[experimental] GaAgP2Se6 (Pbca, 80 atoms per cell, diffraction): unit cell volume = 2040 Å³
[experimental] AgInTe2 (chalcopyrite, I-42d, 16 atoms per cell): unit cell volume = 520 Å³
[experimental] PrSi2Ni2 (I4/mmm, 10 atoms per cell, diffraction): unit cell volume = 157 Å³
[experimental] Cu2H3C3Br2N3 (P63mc, Z = 6, 150 K, diffraction): unit cell volume = 1130 Å³
[experimental] LiEuTiO4 (Pbcm, 28 atoms per cell, diffraction): unit cell volume = 327 Å³
[experimental] Bi2Au5F21 (P41212, Z = 4, diffraction): unit cell volume = 1730 Å³
[experimental] K2NbCuSe4 (Fddd, Z = 8): unit cell volume = 1850 Å³
[experimental] Ni3B7O13I (cubic boracite type, F-43c, 192 atoms per cell, X-ray powder diffraction): unit cell volume = 1740 Å³
[experimental] NpAl3 (Pm-3m, 4 atoms per cell, X-ray diffraction): unit cell volume = 77 Å³
[experimental] KAl3(SO4)2(OH)6 (alunite, R-3m, hexagonal axes, Z = 3): unit cell volume = 732 Å³
[experimental] Mn3TeO6 (Mg3TeO6 type, R-3, hexagonal axes, Z = 6, X-ray diffraction): unit cell volume = 728 Å³
[experimental] C2H5O3N (P21, Z = 6, 293 K, diffraction): unit cell volume = 550 Å³
[experimental] C4H7ClCuNO (C2/m, Z = 4, 100 K, diffraction): unit cell volume = 636 Å³
[experimental] EuFe4Al8 (CeMn4Al8 type, I4/mmm, Z = 2): unit cell volume = 398 Å³
[experimental] Rh3Ti (L1_2, Pm-3m, Z = 1): unit cell volume = 56 Å³
[experimental] Sr (fcc, Fm-3m, 4 atoms per cell): unit cell volume = 225 Å³